First-principles data

Task: estimate the DFT-r2SCAN result for InAl3P3As (P3m1) (at the lattice parameters of GaAl3P3As) (remark: without LO-TO splitting).
Answer: ω_max(Γ) 489 cm⁻¹

Task: estimate the DFT-r2SCAN result for the thulium molybdenum sulfide TmMo6S8 (R-3).
Answer: ρλ product along the least favorable axis 101 ×10⁻¹⁶ Ω m²

Q: What does DFT-HSE06 give for Hf2ZrN4 (Cmcm)?
A: The computed smallest direct band-gap energy Eg,dir is 0.97 eV and the computed Eg^SOC is 0.71 eV.

Task: estimate the DFT-r2SCAN result for SrEuAg2Te2F2 (P4mm).
Answer: mean Bader effective charge QB of Ag 0.15 e, mean Bader effective charge QB of Sr 1.62 e, mean Bader effective charge QB of Eu 1.58 e, mean Bader effective charge QB of Te -0.88 e and mean Bader effective charge QB of F -0.87 e

Q: What does HSE06 + SOC give for bulk Janus 2H-MoSeS?
A: The undoped electrical conductivity over relaxation time at 900 K is 0.0027 ×10¹⁸ per Ω m s.

Q: What does DFT-r2SCAN give for Mg3ZrNi4 intermetallic (P4/mmm)?
A: The ρλ product along the least favorable axis is 34.8 ×10⁻¹⁶ Ω m².

Q: What does DFT-r2SCAN give for ZnIrTaO6 (P42nm)?
A: The Zn RMS displacement per axis at 0 K is 0.042 angstrom, the Ir RMS displacement per axis at 0 K is 0.025 angstrom, the Ta RMS displacement per axis at 0 K is 0.029 angstrom and the O RMS displacement per axis at 0 K is 0.054 angstrom.

Q: What does DFT-r2SCAN give for the strontium tantalum oxide Sr3TaO6 (P2_1/c)?
A: The bulk modulus B is 106 GPa.

Task: estimate the DFT-r2SCAN result for NaMo3Se3 (P63/m).
Answer: reflectivity for light of wavelength 450 nm 42 %, reflectivity for light of wavelength 550 nm 41 %, reflectivity for light of wavelength 633 nm 37 % and reflectivity for light of wavelength 650 nm 36 %

Q: What does DFT-r2SCAN give for the palladium iridium vanadium oxide PdIrVO6 (P-31c)?
A: The hole effective mass mh* in the (001) plane is 2.1 m_e and the hole mass parallel to the c-axis is 1.8 m_e.

Task: estimate the r²SCAN+U and PBEsol+U result for UNCl (P4/nmm).
Answer: static k value 34

Q: What does DFT-r2SCAN give for orthorhombic Al2W3O12?
A: The bulk modulus B is 54 GPa.

Task: estimate the DFT-PBEsol result for TiMnIrRu (P-43m).
Answer: energy relative to the F-43m ordering 11.04 meV/atom, ν_VRH 0.308, longitudinal wave velocity of the polycrystalline aggregate 5.581 km/s, speed of sound (shear waves, polycrystal) 2.940 km/s and Debye temperature from elastic constants 407.8 K

Q: What does r²SCAN+rVV10 give for La4SnBiO (Cmcm)?
A: The magnetic moment per atom is 0.3 μB per atom.

Q: What does r²SCAN+rVV10 give for the francium potassium niobium telluride Fr2KNbTe4 (I-42m)?
A: The occupation n_3p per K atom is 6.0, the barycentre of the filled part of the K 3p band referenced to the valence band edge Ev is -13.68 eV, the occupation n_4d per Nb atom is 4.0, the barycentre of the filled part of the Nb 4d band referenced to the valence band edge Ev is -1.69 eV, the occupation n_5s per Te atom is 1.8 and the barycentre of the filled part of the Te 5s band referenced to the valence band edge Ev is -9.80 eV.

Task: estimate the DFT-r2SCAN result for Pd2Au3In2 intermetallic (C2/m).
Answer: average volume per atom 18 Å³/atom

Q: What does DFT-r2SCAN give for the gadolinium iron iodide Gd2Fe2I (P6_3/mmc)?
A: The ρλ product along the least favorable axis is 106 ×10⁻¹⁶ Ω m² and the transport spin polarization is -39 %.

Task: estimate the DFT-HSE06 result for the (100) surface of magnesium cadmium mercury selenide MgCd2Hg2Se5 (I-4m2) (6.5-Å-thick slab).
Answer: surface IP 5.9 eV

Task: estimate the r²SCAN+rVV10 result for C11H14OS (P-1).
Answer: electric field gradient Vzz at O -18.0 ×10²¹ V/m², electric field gradient asymmetry η at the oxygen nucleus 0.32, magnitude of CQ(O) 11.2 MHz, highest NQR transition frequency for O 3.29 MHz, electric field gradient Vzz at S -22.3 ×10²¹ V/m² and electric field gradient asymmetry η at the sulfur nucleus 0.79

Q: What does revPBE give for beta-brass (CuZn) (Pm-3m)?
A: The shear modulus of a randomly oriented polycrystal is 31.1 GPa, the tensile modulus (isotropic) is 85.0 GPa, the isotropic Poisson's ratio is 0.366, the C11 is 112 GPa, the C12 is 102 GPa and the C13 is 102 GPa.
As measured, CuZn (Pm-3m) has a shear modulus of 36.9 GPa (298 K, Hill average of single-crystal elastic constants, ultrasonic), a Poisson's ratio of 0.356 (298 K, adiabatic, Hill average of single-crystal elastic constants, ultrasonic), a C11 of 129.1 GPa (experiment) and a C12 of 109.6 GPa (0 K, ultrasonic pulse-echo down to 4.2 K). As measured, CuZn (bcc) has a Young's modulus of 98.067 GPa (polycrystal).

Task: estimate the SevenNet-0 (machine-learned potential) result for Pt2Cu4Al9 intermetallic (P-3m1).
Answer: formation energy per atom -0.5 eV atom⁻¹

Task: estimate the DFT-r2SCAN result for the magnesium chromium tin selenide MgCr2SnSe6 (R3).
Answer: bulk modulus B 72 GPa

Q: What does DFT-r2SCAN give for CaIr2Al2 intermetallic (P4/mbm)?
A: The free-carrier plasma frequency is 4.79 eV, the r.m.s. Fermi speed is 7.14 ×10⁵ m/s, the interconnect figure of merit ρλ is 16.0 ×10⁻¹⁶ Ω m², the ħω_p,min is 4.30 eV, the largest principal value of ωp is 5.02 eV and the electrical resistivity times electron mean free path (ρ·λ) for transport along the best axis is 15.4 ×10⁻¹⁶ Ω m².

Q: What does HSE06 + SOC give for conduction electrons in clinopyroxene NaScGe2O6?
A: The Seebeck coefficient α for a doping density of 1e+18/cm³ at 900 K is -541 μV/K, the Seebeck coefficient α for a doping density of 1e+19/cm³ at 900 K is -344 μV/K and the Seebeck coefficient α for a doping density of 1e+20/cm³ at 900 K is -162 μV/K.